{"compound": "ScAu2Zn", "space_group": "Fm-3m", "method": "DFT-LDA", "cell volume per atom [Å³ per atom]": 16.5}
{"compound": "L21 Ru2MnGe", "method": "vdW-DF2", "cell volume per atom [Å³ per atom]": 14.6}
{"compound": "CsCl2", "space_group": "I4/mmm, tetragonal", "method": "DFT (PBEsol)", "cell volume per atom [Å³ per atom]": 37.6}
{"compound": "Rb6Au2H3Br", "space_group": "C2/m", "method": "r²SCAN+rVV10", "cell volume per atom [Å³ per atom]": 31.5}
{"compound": "LiTlTiF6", "space_group": "P312, trigonal", "system": "+3% biaxial strain in the (0001) plane", "method": "DFT (PBEsol)", "cell volume per atom [Å³ per atom]": 16.1}
{"compound": "MgNiAl4", "space_group": "Cmcm", "method": "r2SCAN meta-GGA", "cell volume per atom [Å³ per atom]": 16.2}
{"compound": "Pt2AuZn3", "space_group": "P4/mmm, tetragonal", "system": "at 3 GPa", "method": "OFR2", "cell volume per atom [Å³ per atom]": 14.3}
{"compound": "La2SH4", "space_group": "R-3m, rhombohedral", "method": "r²SCAN+SOC", "cell volume per atom [Å³ per atom]": 14.7}
{"compound": "SrAuGa2Sn", "space_group": "Imm2, orthorhombic", "method": "DFT (PBEsol)", "cell volume per atom [Å³ per atom]": 22.7}
{"compound": "CsInH4", "space_group": "F-43m, cubic", "method": "DFT (PBEsol)", "cell volume per atom [Å³ per atom]": 21.2}
{"compound": "Bi5Se5S2", "space_group": "C2/m, monoclinic", "method": "r²SCAN+rVV10", "cell volume per atom [Å³ per atom]": 28.0}
{"compound": "Sm2(C4O4)3·4H2O", "space_group": "P21/c", "method": "r²SCAN+rVV10", "cell volume per atom [Å³ per atom]": 10.1}
{"compound": "GdFe3(BO3)4", "space_group": "R32", "method": "vdW-DF3-opt2", "cell volume per atom [Å³ per atom]": 10.1, "measured": "volume 9.87 Å³/atom (297 K, diffraction)"}
{"compound": "LaFCl2", "space_group": "R3m", "system": "at 4 GPa", "method": "r²SCAN+D3(BJ)", "cell volume per atom [Å³ per atom]": 21.3}
{"compound": "MnGe2Se4", "space_group": "C2/m", "method": "HSE06+D3", "cell volume per atom [Å³ per atom]": 24.5}
{"compound": "α-strontium orthophosphate", "method": "RPBE", "cell volume per atom [Å³ per atom]": 13.9, "measured": "volume 12.69 Å³/atom (diffraction)"}
{"compound": "AlIn3N2PAs", "space_group": "P1, triclinic", "system": "-1% uniaxial strain along [001]", "method": "r2SCAN meta-GGA", "cell volume per atom [Å³ per atom]": 18.9}
{"compound": "SrPtTeO6", "space_group": "P312, trigonal", "system": "-3% biaxial strain in the (0001) plane", "method": "r²SCAN+D3(BJ)", "cell volume per atom [Å³ per atom]": 13.7}
{"compound": "HfNb3P4", "space_group": "Pm-3m", "method": "PET-OMAD-S (machine-learned potential)", "cell volume per atom [Å³ per atom]": 16.3}
{"compound": "BaLaAuTeS2", "space_group": "Cmcm", "method": "r²SCAN+rVV10", "cell volume per atom [Å³ per atom]": 29.8}
{"compound": "wurtzite-stannite Cu2CdSiS4", "method": "r²SCAN+rVV10", "cell volume per atom [Å³ per atom]": 18.9, "measured": "volume 19.24 Å³/atom (diffraction)"}
{"compound": "Ag6InSn", "space_group": "Cmme", "system": "2 + 2 superlattice", "method": "PET-OMat-S (machine-learned potential)", "cell volume per atom [Å³ per atom]": 19.2}
{"compound": "MnPtRhO6", "space_group": "P-31c", "method": "r2SCAN meta-GGA", "cell volume per atom [Å³ per atom]": 9.9}
{"compound": "CrC2", "space_group": "P6/mmm", "method": "DFT-LDA", "remark": "not the ground state; doubtful: it relaxed to a cell whose proportions differ from the given one's by over 8%", "cell volume per atom [Å³ per atom]": 7.7}